Computed values

| Compound | Symmetry | Functional | Remark | Mean atomic volume [Å³/atom] | measured |
|---|---|---|---|---|---|
| tetragonal Cu3RuLa2Ge4 | P-4m2, #115 | r²SCAN | - | 18 | - |
| monoclinic FeV | P2_1/m, #11 | r²SCAN | not the ground state; doubtful | 12 | FeV (Pm-3m): volume 12.32 Å³/atom (diffraction) |
| Ti2CAs | R-3m | MS-PBEl | - | 13 | - |
| rhombohedral Pt2Eu3 | R-3, #148 | r²SCAN | - | 27 | - |